Simulation summary

At the LAK level, Zr3AuGa5 (P-62m) (remark: doubtful: it includes the strain energy of another functional's geometry) shows an energy of formation of -0.5 eV per atom.
At the DFT-r2SCAN level, RaAmO3 (R-3c) shows a hole mass (in the ab plane) of 4.1 m_e and a hole mass (along c) of 3.3 m_e.
At the r2SCAN+rVV10 level, Hf2S3Se (Pm) shows an energy of formation of -1.8 eV per atom.
At the r2SCAN+SOC level, Sc5CoIn4 (P4/mmm) shows an orbital moments (spins along c, Co) of 0.045 μB and an orbital moments (spins along a, Co) of 0.054 μB.
According to DFT-r2SCAN, Ca3CuRhO6 (C2/c) has a mean electron mass of 8.40 electron masses.
According to r2SCAN+rVV10 with HSE06 band edges, Se_S in GeAsS (Pnna) (under the most favorable growth conditions for the defect) (remark: further charges may be stable) has a formation energy with Fermi level at valence band top (charge 0) of -0.04 eV.
At the mBJ level, mullite-type Bi2Ga4O9 shows a theoretical band gap in mBJ of 4.25 eV. Experiment gives it a band gap of 2.75 eV (powder).
At the DFT-r2SCAN level, ZnO (P6_3mc) (at a temperature of 300 K) shows a lattice thermal conductivity of 32 W/(m K), an isotopically pure lattice thermal conductivity of 35 W/(m K), a lattice thermal conductivity in 100 nm grains of 17 W/(m K), a lattice thermal diffusivity of 11 mm²/s, an isochoric heat capacity of 2.81 MJ/(m³ K) and a heat capacity weighted anharmonic linewidth percent of frequency of 0.73. In experiments on ZnO (wurtzite, P63mc), the thermal conductivity is 60 W/(m K) (300 K).
According to r2SCAN+SOC, a neutral Zn-on-La antisite in La2AgZn4Ge3 (P-4m2) (30-atom cell) has a density of states within about 0.4 eV of the Fermi level of 0.261 states/eV per atom.
At the DFT-r2SCAN level, MgZrTeO6 (P-31c) (at a temperature of 300 K) shows a cubic forces at classical thermal displacements percent of harmonic of 13, a four phonon percent of heat carrying phonons scattering of 7 and a tunnelling percent of conductivity of 8.
At the DFT-r2SCAN level, IrZn4 (C2/c) shows an interband ε2 (0.5 eV) of 42, an interband ε2 (0.75 eV) of 34, an interband ε2 (1 eV) of 32, an interband ε2 (1.25 eV) of 33, an interband ε2 (1.5 eV) of 30 and an interband ε2 (2 eV) of 19.
At the DFT-r2SCAN level, ScMn5Ga7 (Imm2) shows an electrons per atom (filled shells, Sc 3d) of 1.9, a band centre from the Fermi level (filled shells, Sc 3d) of -2.10 eV, an electrons per atom (filled shells, Mn 3d) of 5.7, a band centre from the Fermi level (filled shells, Mn 3d) of -2.89 eV, an electrons per atom (filled shells, Ga 4s) of 1.2 and a band centre from the Fermi level (filled shells, Ga 4s) of -6.77 eV.
At the DFT-PBEsol level, Hf2PtNi (Amm2) shows a lowest optical phonon at the zone centre (negative if imaginary) of 97.84 cm⁻¹.
According to DFT-HSE06, C8H24Ge2InP (P-1) has a theoretical least direct gap of 4.87 eV and a theoretical band gap with spin-orbit coupling of 4.84 eV.
According to DFT-PBEsol, neutral Mg_Pd in Mg3Pd2AuGa3 (P-62m) (supercell size: 27 atoms) (remark: doubtful) has a density of states within about 0.4 eV of the Fermi level of 0.293 states/eV per atom.
According to DFT-r2SCAN, the a-MgO/SiGe3 heterojunction (remark: a learned potential made the glass; this method failed its lab check) has an insulator density of 2.906 g/cm³ and an insulator's optical permittivity of 2.899.
According to DFT-r2SCAN, Ni3Zn5 (I4/mmm) has an interband ε2 (3 eV) of 13 and an interband ε2 (5 eV) of 9.3.
At the DFT-r2SCAN level, La2AgAu (P2_1/m) shows a field gradient Vzz (Ag) of -8.34 ×10²¹ V/m² and a field gradient's asymmetry (Ag) of 0.70.
At the DFT-PBEsol level, InGa2B2Sb5 (R3m) shows an elastic constant C33 of 135.0 GPa, an elastic constant C44 of 29.68 GPa, a Poisson's ratio (Hill average) of 0.271, a Vickers hardness (empirical estimate) of 4.869 GPa, a longitudinal speed of sound in a polycrystal of 4.189 km/s and a transverse speed of sound in a polycrystal of 2.348 km/s.
According to r2SCAN+rVV10 shifted to the HSE06 gap, Bi3ScSe6 (P2_1/m) has a theoretical onset above band gap of 0.28 eV, an onset of direct absorption at 10 per μm of 2.05 eV, a direct absorption at 589 nm of 14 per μm and an efficiency of an ideal solar cell 0.5 μm thick by direct absorption of 23.5 %.
According to PBEsol+DMFT at 600 K with a fixed double counting, Pd6CuCd5 (Immm) has a magnetic ions' share of the states at the poorer edge of the gap by DMFT, taken as 0 if there is no gap or a wide band sets it of 0.00 %.
According to DFT (LDA), SnCd3SeTe3 (Amm2) ([100], [010] shear strain component = +1.5%) has a density of states within about 0.2 eV of the Fermi level of 0.149 states/eV per atom.
According to DFT-r2SCAN, Y2ScAu3 (P4/mmm) has a states at Fermi level with spin-orbit coupling of 0.56 per eV per atom.
According to DFT-r2SCAN, Na2LiSbS4 (C2) (remark: doubtful) has a hole mass (harmonic mean over directions) of 4.869 m_e.